Calculated properties

When CrNb3Se6 (P1) is calculated with DFT-r2SCAN, the elastic stiffness constant C<sub>11</sub> is 122 GPa, the elastic stiffness constant C<sub>12</sub> is 40.4 GPa, the elastic stiffness constant C<sub>13</sub> is 34.2 GPa, the elastic stiffness constant C<sub>22</sub> is 128 GPa, the elastic stiffness constant C<sub>23</sub> is 37.6 GPa and the elastic stiffness constant C<sub>33</sub> is 99.5 GPa.
We ran r2SCAN+rVV10 on the (22-1) face of Mg<sub>3</sub>TeSe<sub>2</sub> (No. 9) and found that its γ<sub>surf</sub> is 0.69 J m-2.
We ran r2SCAN+rVV10 on Cs<sub>3</sub>Sn<sub>2</sub>Br<sub>4</sub>Cl<sub>3</sub> (No. 71) and found that its E_above_hull is 16 meV per atom, its atomization energy per atom is 3.21 eV atom⁻¹, its density is 3.85 g/cm³ and its E<sub>form</sub> (SOC) is -1.605 eV atom⁻¹.
When Y<sub>8</sub>Co<sub>5</sub> (No. 14) is calculated with DFT-r2SCAN, the antiferromagnetic-to-paramagnetic transition temperature is 268 K, the mean-field transition temperature T<sub>MF</sub> is 949 K, the Weiss temperature θ<sub>W</sub> is 674 K, the width of the magnon spectrum is 681 meV, the maximum spin-wave velocity is 28 km s⁻¹ and the smallest spin wave velocity is 17 km s⁻¹.
We ran r2SCAN+rVV10 on AuIrF<sub>6</sub> (No. 2) and found that its E_above_hull is 41 meV per atom, its atomization energy per atom is 3.49 eV atom⁻¹, its density is 7.67 g/cm³ and its E<sub>form</sub> (SOC) is -1.417 eV atom⁻¹.
When K<sub>3</sub>Ag<sub>2</sub>PuBr<sub>9</sub> (No. 12) is calculated with r2SCAN+U, the net spin moment is 0.27 μB per atom.
When Na3LiH4S4 (P1) (on the lattice of Na3LiH4Se4) is calculated with DFT-r2SCAN, the lowest ω<sub>opt</sub>(Γ) (< 0 if imaginary) is 77.82 cm⁻¹, the orientationally averaged electronic relative permittivity ε<sub>r</sub>,∞ is 2.458 and the n<sub>∞</sub> (orientational average) is 1.568.
When Ca<sub>2</sub>Rh<sub>3</sub>As (No. 166) (+1% biaxial strain parallel to (0001)) is calculated with HSE12s, the V/N is 17.5 Å3/atom.
We ran DFT-HSE06 on B2 NiMn (under uniaxial strain of -1.6% in the [110] direction) and found that its V/N is 12.9 Å3/atom. In the lab, unstrained NiMn (Pm-3m) shows a volume of 13.23 Å³/atom (diffraction).
When the (010) surface of double perovskite Ca2FeOsO6 (P21/c) (ending in half a plane of O over half a plane of O, Ca, O, FeOs, O, Ca, 2 O, 2 O and Ca, from the bulk band edges) is calculated with r2SCAN+U, the CBM depth below vacuum is 4.10 eV.
When ScNiIrSi<sub>3</sub> (No. 139) is calculated with DFT-r2SCAN, the incompressibility is 169 GPa.
When ordered AlAs<sub>0.5</sub>P<sub>0.5</sub> (No. 115) is calculated with DFT-r2SCAN, the ε<sub>elec</sub> from r2SCAN is 7.75.
When AgZn<sub>3</sub>GaS<sub>5</sub> (No. 1) is calculated with DFT-r2SCAN, the shortest Ga–S distance is 2.27 Å, the shortest Zn–S distance is 2.29 Å and the shortest Ag–S distance is 2.52 Å.
We ran DFT-r2SCAN on SrPdWO<sub>6</sub> (No. 149) (remark: without LO-TO splitting) and found that its ω<sub>max</sub>(Γ) is 773 cm⁻¹.
We ran r2SCAN+rVV10 on In<sub>2</sub>S<sub>3</sub> (No. 12) and found that its shortest In–S distance is 2.38 Å.
When interstitial Hf in HfSnS3 (Pnma) is calculated with r2SCAN+rVV10 with HSE06 band edges (remark: further charges may be stable), the full width at half maximum of the emission band at 300 K for electron capture at charge +4 is 0.29 eV.
When Mn<sub>3</sub>CuAl<sub>4</sub> (No. 123) is calculated with DFT-r2SCAN, the largest local spin moment inside an integration sphere is 3.13 μB.
We ran DFT-r2SCAN on Rh<sub>2</sub>Cu<sub>5</sub> (No. 15) and found that its interband ε<sub>2</sub> at 3 eV is 13 and its interband ε<sub>2</sub> at 5 eV is 5.5.
We ran r2SCAN+rVV10 on the (201) face of BaPd<sub>2</sub>Se<sub>4</sub> (No. 11) (terminated by Se (out of BaPdSe) over 3 Se, BaPd (out of BaPdSe) and 2 Pd, from the bulk band edges) and found that its valence band maximum below the vacuum level is 5.10 eV.
When CB electrons in KLi<sub>2</sub>BO<sub>3</sub> (No. 62) is calculated with HSE06 + spin-orbit coupling, the 600 K Seebeck coefficient when doped to 1e+18 carriers per cubic centimeter is -513 uV/K, the 600 K Seebeck coefficient when doped to 1e+19 carriers per cubic centimeter is -317 uV/K and the 600 K Seebeck coefficient when doped to 1e+20 carriers per cubic centimeter is -138 uV/K.
We ran PET-OMat-S (machine-learned potential) on Sc<sub>4</sub>CSeS<sub>2</sub> (No. 2) (+2.4% biaxial strain parallel to (001)) and found that its ΔE vs. the undeformed cell is 11.51 meV per atom and its mean biaxial stress (tension positive) is 4.282 GPa.
When ZrCo<sub>4</sub>In (No. 216) is calculated with DFT-r2SCAN, the mean Bader charge on zirconium atoms is 1.51 e, the mean Bader charge on cobalt atoms is -0.40 e and the mean Bader charge on indium atoms is 0.08 e.
When HfSe2 (P-3m1) is calculated with r2SCAN's bands fitted to HSE06's (with spin-orbit coupling), the bandgap of the input band structure (HSE06 with SOC) is 0.65 eV.
We ran DFT-r2SCAN on Na<sub>2</sub>GeP<sub>2</sub> (No. 72) and found that its mean Bader charge on sodium atoms is 0.84 e, its mean Bader charge on germanium atoms is 0.67 e and its mean Bader charge on phosphorus atoms is -1.18 e.
When RbInTe<sub>2</sub> (No. 140) is calculated with r2SCAN+rVV10 shifted to the HSE06 gap, the index of refraction at 589 nm for light polarized perpendicular to the c-axis is 2.75 and the n (E ∥ c, λ = 589 nm) is 3.09.
We ran r2SCAN+rVV10 on Cu<sub>2</sub>MgSiS<sub>4</sub>(010) with a tetragonal ZrO<sub>2</sub>(101) overlayer, lattice match 2 and found that its work of separation W<sub>sep</sub> is 0.737 J m-2, its minimum interfacial distance is 2.03 Å and its interfacial dipole is -0.559 eV.
We ran DFT-r2SCAN on Mg<sub>4</sub>Pd<sub>5</sub>Ga (No. 123) and found that its average imaginary part of the interband relative permittivity (800–2500 nm) is 20.
We ran DFT-r2SCAN on ThNbN3 (Cmcm) and found that its Th 6d orbital occupancy per atom is 1.5, its normalized first moment of the occupied Th 6d projected density of states about the VBM is -3.71 eV, its Th 5f orbital occupancy per atom is 0.6, its normalized first moment of the occupied Th 5f projected density of states about the VBM is -2.41 eV, its Nb 4d orbital occupancy per atom is 2.9 and its normalized first moment of the occupied Nb 4d projected density of states about the VBM is -3.77 eV.
We ran rev-vdW-DF2 on Pt3Si (Pm-3m) and found that its V/N is 14.8 Å3/atom.
When TlBS<sub>3</sub> (No. 14) is calculated with r2SCAN + spin-orbit coupling, the intrinsic Seebeck coefficient at 900 K is -280 uV/K.
We ran r2SCAN+rVV10 on amorphous Al<sub>0.56</sub>Hf<sub>0.44</sub>O<sub>1.405</sub>N<sub>0.21</sub> (remark: a learned potential made the glass; this method failed its lab check; its conductivities tend to be low) and found that its κ at 300 K in the Allen-Feldman model is 0.895 W/(m·K) and its 300 K thermal diffusivity is 0.358 mm²/s.
We ran r2SCAN+rVV10 with HSE06 band edges on the Ta<sub>3</sub>N<sub>5</sub>(110) (pseudobrookite structure)/CoAl(110) interface and found that its n-SBH is 0.23 eV.